DFT results

crystal, space group, method, average volume per atom [Å3/atom], measured
NaGeS, P-3m1, r2SCAN+rVV10, 24.3, -
TiTaAlC, P63mc, DFT (r2SCAN), 14.0, -
Co2IrSn, P-3, DFT (r2SCAN), 15.3, -
Al2Cr4SiC, P-6m2, MACE-MPA-0 (machine-learned potential), 12.0, -
RhGaF6, C2/m, r2SCAN+rVV10, 11.8, -
Gd2PbBr2, P-3m1, r2SCAN+rVV10, 32.1, -
Ta5O8, P4/m, r2SCAN+rVV10, 13.4, -
RhZrSbSe5, P-1, r2SCAN+rVV10, 25.5, -
WBeO4, Pm-3n, DFT (r2SCAN), 23.4, -
L10 ZnNi, -, DFT (r2SCAN), 11.6, volume = 12.19 Å³/atom (diffraction)
RhNi2Co, Pmm2, DFT (r2SCAN), 11.6, -
Cu2GeMoO6, Ima2, DFT (r2SCAN), 13.2, -
Bi3In3Y10, P-62m, DFT (PBEsol), 28.2, -
NpNa2KO5, Immm, DFT (r2SCAN), 15.5, -
Co2N, Pbcn, DFT-LDA, 8.6, Co2N (Pnnm): volume = 9.52 Å³/atom (diffraction)
TaScMg2O6, R3, r2SCAN+rVV10, 10.9, -